Simulation summary

Compound  Symmetry  Case  Method  Cell volume per atom [Å³/atom]  expt.
HfTa2WO10  P4mm  -  HSE06  14.4  -
orthorhombic NiSi2N3  No. 36  -  r²SCAN  9.8  -
cubic trimanganese silicide  No. 225  -  B3LYP  14.7  volume 11.67 Å³/atom (diffraction)
PdSbO4  P2/c  -  r²SCAN  11.5  -
trigonal BaLaZn3In  No. 156  -  vdW-DF2  30.3  -
hexagonal Pt3AuB  No. 189  -  r²SCAN  14.3  -
cubic PdSn2  No. 225  +3% uniaxial strain along [001]  PET-OMAD-S (machine-learned potential)  22.5  unstrained PdSn2 (I41/acd): volume 21.37 Å³/atom (diffraction)
monoclinic LiTlBr4  No. 12  -  rev-vdW-DF2  28.3  -
monoclinic Ge5C3  No. 8  +1% biaxial strain in the (001) plane  PBEsol  14.4  -
trigonal Li3Ta4S8  No. 164  -  r2SCAN+rVV10  16.3  -
hexagonal SrPd3Zn2  No. 191  -  r²SCAN  18.2  -
tetragonal strontium hydride  No. 129  -  r²SCAN  15.2  SrH2 (Pnma): volume 14.93 Å³/atom (293 K, diffraction)
Mg2CdY3Au2Ag  Amm2  -  MACE-MPA-0 (machine-learned potential)  23.3  -
trigonal AlAu  No. 164  2 + 2 superlattice  CHGNet 0.3.0 (machine-learned potential)  17.6  -
monoclinic Ca3Au2Sn2  No. 12  -  r²SCAN  27.0  -
tetragonal Be12BC5  No. 129  -  r²SCAN  6.9  -
monoclinic TiVSe4  No. 10  -  r2SCAN+rVV10  21.2  -
monoclinic K6Ag6BrF23  No. 8  -  r²SCAN  17.3  -
orthorhombic In3GaAs4  No. 25  -  PBEsol  26.7  -
tetragonal BaMoSe4  No. 88  -  optPBE-vdW  33.0  -
tetragonal TaNiCuSi2  No. 119  -  r²SCAN  12.9  -
rhombohedral AlGa4NP4  No. 160  -4.5% biaxial strain in the (0001) plane  PET-OMat-S (machine-learned potential)  17.4  -
tetragonal CsBaSb  No. 129  -  r2SCAN+rVV10  51.6  -
tetragonal Zr4TiZn  No. 123  -  OFR2  20.3  -
rhombohedral Sc4ZnGa3  No. 166  -  r²SCAN  18.6  -
monoclinic NbAu6Ag  No. 12  -  PBEsol  16.9  -
monoclinic CdGe2I6  No. 12  -  LDA  33.3  -
orthorhombic TiAgIn  No. 63  -  r²SCAN  18.7  -
cubic Ta12Ir3Rh  No. 202  -  r²SCAN  17.0  -
cubic vanadium monocarbide  -  -  r²SCAN  8.9  volume 9.14 Å³/atom (diffraction)
orthorhombic CsPS3  No. 71  -  HSE06  33.3  -
monoclinic Ba3SrIr  No. 9  -  r2SCAN+rVV10  49.5  -